First-principles data

Within GGA-PBEsol, Ag₂AlFeCl₆I₂ (space group P1) (spin-unpolarized) is found to have an energy relative to the ferromagnetically initialized state of 1706 meV per Fe atom. Within r²SCAN+D3(BJ), a two-dimensional (2D) nanosheet of SiSe (space group Cmc2₁) (2-layer) is found to have a cleavage energy of 0.29 J/m². A neutral Ga vacancy in BiGaO3 (space group P21/c) (40-atom cell) was studied in r²SCAN, where its mean radial displacement of the defect's first coordination shell (positive outward) equals 0.317 Å and its largest displacement of a host atom equals 1.112 Å. Within r²SCAN, ZnTiN₂ (space group P3m1) is found to have a density of 5.54 g/cm^3, a formation energy ΔEcp relative to the most competing phases of 44 meV per atom and a crystal binding energy relative to isolated atoms of 4.95 eV/atom. Fm-3m SrF2(111) on Fd-3m Ge(111) was studied in r²SCAN+rVV10, where its separation work equals 0.361 J/m², its shortest interfacial contact distance equals 3.35 Å and its interface dipole equals -0.0656 eV. NiBe2 (space group Fddd) was studied in G₀W₀@r²SCAN, where its G0W0 electron lifetime at 2 eV equals 8.0 fs, its G₀W₀ IMFP for 2 eV electrons equals 7.7 nm, its G₀W₀ IMFP for 5 eV electrons equals 2.3 nm, its G0W0 hole lifetime at 2 eV equals 8.9 fs and its G0W0 hole inelastic mean free path at 2 eV equals 1.4 nm. Within r²SCAN+U, Ag₂Mg₂Fe(AsO₄)₃ (space group C2/c) is found to have a density of 5.16 g/cm^3 and a formation energy ΔEcp relative to the most competing phases of -15 meV per atom. NaZn3(H2AsO4)(AsO4)2 (space group C2/c) was studied in r²SCAN, where its main component Vzz of the EFG tensor at Na equals 1.93 ×10²¹ V/m², its sodium electric field gradient (EFG) asymmetry parameter equals 0.25, its Na quadrupolar coupling constant CQ (absolute value) equals 4.85 MHz, its highest nuclear quadrupole resonance frequency of sodium equals 2.45 MHz, its main component Vzz of the EFG tensor at H equals 1.17 ×10²¹ V/m² and its hydrogen electric field gradient (EFG) asymmetry parameter equals 0.38. Mg8Ag6Al (space group R-3) was studied in r²SCAN, where its spectral width of the hyperbolic regime equals 0.00 eV and its mean imaginary dielectric constant ε₂ due to interband transitions at wavelengths of 800 to 2500 nm equals 29. TaSe₂ (space group P6₃mc) was studied in r²SCAN+rVV10, where its bare intraband plasma frequency ħω_p equals 4.28 eV, its smallest eigenvalue of the unscreened plasma frequency tensor equals 1.55 eV, its lowest bulk plasmon energy equals 20.86 eV, its plasmonic figure of merit −ε′/ε″ at 633 nm equals 0.14 and its solar absorptance of an opaque sample equals 54 %. When TaSe2 (P63/mmc) is measured, the plasma energy is 0.746 eV (along c, from the spectral weight below 2,000 cm⁻¹, by infrared reflectivity, on a single crystal). Within r²SCAN, YMoN3 (space group Ama2) is found to have a cell length a of 3.741 Å, a b lattice parameter of 14.45 Å, a unit cell dimension c of 5.405 Å, a density of 5.157 g/cm^3, a mean NN distance of 1.943 Å and a shortest N nearest-neighbour distance of 1.776 Å. Within r²SCAN, TmZn₁₂ (space group I4/mmm) is found to have a cell volume per atom of 14.9 Å^3/atom. A nitrogen-on-oxygen substitution (N_O) in KErO₂ (space group R3̄m) was studied in r²SCAN with HSE06 band edges, where its zero-phonon line for electron capture in charge state 0 equals 3.17 eV, its structural relaxation energy after a defect of charge 0 captures an electron equals 1.09 eV, its mean energy of the phonons coupled to electron capture by a center of charge 0 equals 44 meV, its lower bound to the Huang-Rhys S factor for electron capture at a centre in charge state 0 equals 25.0, its classical barrier for electron capture by multiphonon emission at a center of charge 0 equals 0.99 eV and its PL peak position for radiative electron capture by the 0 charge state equals 2.08 eV. Within r²SCAN+U, Ga₂AlCrO₆ (space group R3) (at 300 kelvin) is found to have a κL ∥ a (within one 100 nm grain) of 8.1 W/m·K, a phonon thermal conductivity in the b direction inside one 100 nm grain of 8.1 W/m·K and a κL ∥ c (within one 100 nm grain) of 8.6 W/m·K. Within r²SCAN+rVV10, C₁₅H₂₃NO (space group C2) is found to have an electron effective mass mn* (density of states) of 7.2 m₀, a NC (300 K) of 4.9e+20 cm^-3, a gap to the next-higher conduction band of 0.02 eV, a hole effective mass mh* of 9.0 m₀, a mh* (DOS) of 7.4 m₀ and a VB effective density of states at 300 K of 5e+20 cm^-3. Within r²SCAN, CuFe₂S₄ (space group R3m) is found to have a ratio of bulk to shear moduli (K/G) of 2.01, a compressional wave velocity of 6.20 km s⁻¹, a shear-wave speed cs of 3.39 km s⁻¹, an average sound velocity of 3.78 km s⁻¹, a Debye temperature of 451 K and a glass limit of κ_lat of 1.2 W/m·K. Within r²SCAN, the (110) facet of CaScO(BO₃) (space group Pnma) (top layer a half-occupied layer of O, then O) is found to have an energy separation of unfilled surface states below the conduction-band bottom of 0.35 eV and a mean tensile surface stress (τ11 + τ22)/2 of 0.4 N/m. Within r²SCAN+U+rVV10, HgNpVI₆ (space group P312) is found to have a computed minimum direct band gap of 0.83 eV. Within r²SCAN+rVV10, La₄P₂SeBr (space group P2/m) is found to have an interband ε2 at 3 eV of 4.2 and an interband ε2 at 5 eV of 7.4. Within r²SCAN with HSE06 band edges, a ZrSi₂/Si(110) stack, with segregated S (remark: this method failed its lab check) is found to have an Ec − EF at the interface of 0.55 eV and an EF − Ev at the interface of 0.57 eV. VWIr₂ (space group Cmmm) was studied in r²SCAN, where its real part of the relative permittivity at 633 nm equals 11 and its ε2 at 633 nm equals 29. tetragonal Ca₂ZnN₂(001) on a cubic Si(100) substrate, lattice match 2 was studied in r²SCAN+rVV10 with HSE06 band edges, where its VBO (Ca₂ZnN₂ − Si) equals -0.102 eV and its CBO (Ca₂ZnN₂ − Si) equals 0.381 eV. Within rev-vdW-DF2, NaHSe (space group I4mm) is found to have a cell volume per atom of 22.1 Å^3/atom. Within GGA-PBEsol, VFeCoAu (space group Pmmm) (remark: doubtful) is found to have a density of 12.06 g/cm^3, a mean NN distance of 2.560 Å, a cell length a of 3.528 Å, a b lattice parameter of 3.711 Å, a unit cell dimension c of 3.815 Å and a mean Au-site bond distance (CN = 12) of 2.607 Å.